r2SCAN with HSE06 band edges predicts that S on O's site in BeSeO3·H2O in P212121 (site 4a at 0.21 0.83 0.88) has a transition level above valence band (+1/0) of 1.45 eV, a transition level below conduction band (+1/0) of 5.13 eV, a transition level above valence band (0/-1) of 5.20 eV, a transition level below conduction band (0/-1) of 1.38 eV, a transition level above valence band (-1/-2) of 5.71 eV and a transition level below conduction band (-1/-2) of 0.87 eV.

HSE06 predicts that trigonal GdAu$_3$O$_6$ in P$\bar{3}$m1, no. 164 has a calculated least direct gap of 3.57 eV and a calculated band gap with spin-orbit coupling of 3.15 eV.

r2SCAN+rVV10 gives P-4m2 HgCdTe2(100) [zincblende (110)] on P-4m2 InGaSb2(100) [zincblende (110)], fit 3 a work of separation of 0.93 J/m², a shortest distance across of 2.77 Å and an interface dipole of 0.03 eV.

PBEsol gives tetragonal Mg$_3$BN$_3$ in P4/mmm, no. 123 a shear modulus (Hill average) of 51.62 GPa, a Young's modulus (Hill average) of 135.6 GPa, an elastic constant C11 of 281.9 GPa, an elastic constant C12 of 23.31 GPa and an elastic constant C13 of 51.73 GPa.

r2SCAN predicts that orthorhombic BaYCuS$_3$ in Cmcm, no. 63 (absolute temperature 300 K) has a median free path (heat carriers) of 16 nm, a median speed (heat carriers) of 2.2 km/s and a median lifetime (heat carriers) of 8.8 ps.

r2SCAN+D4 predicts that NaCl-type LiH has a longitudinal speed of sound of 10.8 km/s, a transverse speed of sound of 7.38 km/s and a Debye temperature of 1197 K. Measurements on it find a longitudinal speed of sound of 10.67 km/s (polycrystal, 298 K, 6Li isotope, ultrasound), a transverse speed of sound of 7.18 km/s (polycrystal, 298 K, 6Li isotope, ultrasound) and a Debye temperature of 1083 K (300 K, from elastic constants, from ultrasonic elastic constants).

HISS gives trigonal Ti$_5$Se$_6$Te$_4$ in P$\bar{3}$m1, no. 164 a calculated band gap of 0.00 eV.

r2SCAN predicts that triclinic Ni$_7$PtGe$_8$ in P$\bar{1}$, no. 2 has a volume of 13.7 Å³ per atom.